With PBEsol ΔSCF, scaled to measurement, we obtain for rhombohedral B2 La1 O6 Y1 [R-3] an est. first 4f-to-5d transition energy of Ce(III) in absorption of 3.78 eV.
With r2SCAN+U ΔSCF, scaled to measurement, we obtain for monoclinic Ba1 Be1 O4 Si1 [Cm] an est. first 4f-to-5d transition energy of Ce(III) in absorption of 4.02 eV.
Calculations on orthorhombic strontium lanthanum aluminum oxide (Sr2LaAlO5) [Pbcm] with r2SCAN+U ΔSCF, scaled to measurement yield an est. first 4f-to-5d transition energy of Ce(III) in absorption of 2.88 eV.
Calculations on tetragonal Ba2 Br2 H5 Na2 Rb1 [I4/mmm] with r2SCAN+U ΔSCF, scaled to measurement yield an est. first 4f-to-5d transition energy of Ce(III) in absorption of 3.24 eV.
Calculations on monoclinic barium yttrium gallium oxide (Ba6Y2Ga4O15) [P2/c] with r2SCAN+U ΔSCF, scaled to measurement yield an est. first 4f-to-5d transition energy of Ce(III) in absorption of 2.97 eV.
Calculations on cubic barium nitridoborate (Ba3B2N4) [Pm-3m] with r2SCAN+U ΔSCF, scaled to measurement yield an est. first 4f-to-5d transition energy of Ce(III) in absorption of 2.54 eV.
Calculations on triclinic Ba3 Ca1 Mg1 N6 Si2 [P-1] with r2SCAN+U ΔSCF, scaled to measurement yield an est. first 4f-to-5d transition energy of Ce(III) in absorption of 1.59 eV.